DFT results

At the r²SCAN level, the 155Gd Mössbauer spectrum of Gd$_{5}$Lu$_{3}$O$_{12}$ (space group #24) shows a mean isomer shift against a source in SmPd3 of 0.48 mm/s.
At the r²SCAN level, KLi2SbSeS3 (space group Cm) shows a static dielectric constant of 7.6.
At the HSE06 level, carbon substituting for arsenic in In$_{3}$AlN$_{3}$As (space group #6) (1/4 substitution) (remark: doubtful: the cells may differ in a second way, such as a distortion that only some of them made, so their differences needn't come from the stated change) shows a density of states within about 0.4 eV of the Fermi level of 0.065 states/eV per atom.
According to r²SCAN, YAgZn$_{2}$ (space group #63) has a mean Bader charge (Y) of 1.67 e, a mean Bader charge (Ag) of -0.92 e and a mean Bader charge (Zn) of -0.37 e.
According to HSE06, Ba4AuSe3 (space group Pm-3m) has a calculated gap of one spin of 3.04 eV.
According to r²SCAN, Sr$_{2}$ZnAsN (space group #11) has a highest polar longitudinal frequency of 644 cm-1.
At the r2SCAN+rVV10 level, Cd$_{4}$MnS$_{5}$ (space group #160) shows a volume of 24.3 Å³ per atom.
At the r²SCAN level, ScPd$_{6}$Bi (space group #123) shows an electrons per atom (filled shells, Sc 3d) of 1.6, a band centre from the Fermi level (filled shells, Sc 3d) of -2.81 eV, an electrons per atom (filled shells, Pd 4d) of 9.3, a band centre from the Fermi level (filled shells, Pd 4d) of -2.87 eV, an electrons per atom (filled shells, Bi 6s) of 1.7 and a band centre from the Fermi level (filled shells, Bi 6s) of -11.35 eV.
According to r²SCAN, Fe2RhPd9 (space group P4/mmm) has a formation energy of -0.08 eV per atom.
According to r2SCAN+rVV10, the Ge$_{2}$Se$_{3}$S(40$\bar{1}$) surface (space group #8) (terminated by Se over S, from the bulk band edges) has a surface ionization energy of 6.18 eV.
At the r²SCAN level, Ba$_{2}$Pd$_{3}$AuGe$_{4}$ (space group #115) shows an electrons per atom (filled shells, Ba 5p) of 6.0, a band centre from the Fermi level (filled shells, Ba 5p) of -13.22 eV, an electrons per atom (filled shells, Pd 4d) of 9.3, a band centre from the Fermi level (filled shells, Pd 4d) of -3.23 eV, an electrons per atom (filled shells, Au 5d) of 9.6 and a band centre from the Fermi level (filled shells, Au 5d) of -5.06 eV.
According to GGA-PBEsol, a neutral Sc-on-Ti antisite in Sc3Ti2TaN6 (space group C2/m) (36-atom cell) has a density of states within about 0.4 eV of the Fermi level of 0.293 states/eV per atom.
According to r2SCAN+rVV10, ZrNiBi (space group #63) has a layer spacing in the crystal of 9.96 Å and a shortest contact between layers of 4.07 Å.
At the r²SCAN level, marcasite-type RuTe$_{2}$ shows a mean longitudinal polar phonon of 29 meV.
According to BEEF-vdW, a neutral hafnium monovacancy (next to 3 Hf, 1 Nb and 12 V) in Hf$_{3}$NbV$_{8}$ (space group #8) (36-atom host supercell, chemical potentials taken from the elemental phases) (remark: doubtful: it includes the strain energy of another functional's geometry) has a formation energy of 4.01 eV.
According to LDA, Na$_{3}$SeO$_{4}$H (space group #215) has a calculated band gap of 2.36 eV.
At the r2SCAN+rVV10 level, Zn₂RhCoHf₈ (space group I4/mmm) shows a net magnetic moment of 0.08 μB per atom.
According to r²SCAN, the CrRh$_{3}$(100) surface (space group #221) (terminated by 2 Rh over CrRh and, on the other side, terminated by CrRh over 2 Rh) has a mean surface energy of 2.56 J/m² and a mean tensile surface stress averaged over directions of 2.1 N/m.
According to MACE-MPA-0 (machine-learned potential), TiNb4 (space group I4/m) has a bulk modulus of 142 GPa.
According to r²SCAN, Mn$_{23}$C$_{6}$ (space group #225) has a mean on site force constant (Mn) of 186 N/m and a mean on site force constant (C) of 146 N/m.
According to r²SCAN, CrFe$_{4}$Pd (space group #216) has a net magnetic moment of 2.54 μB per atom.
At the r2SCAN+rVV10 level, P6$_{3}$mc AlN (0001)A/P6$_{3}$/mmc MoTe$_{2}$ (0001) shows a shortest distance across of 3.11 Å.
At the HSE06 level, monoclinic AgSCN shows a calculated band gap of 3.46 eV. Experiment gives AgSCN (C2/c) a band gap of 3.4 eV (powder, nanostructure, diffuse reflectance).
According to r2SCAN+U, MgTi11O20 (space group Cm) has a net magnetic moment of 0.00 μB per atom.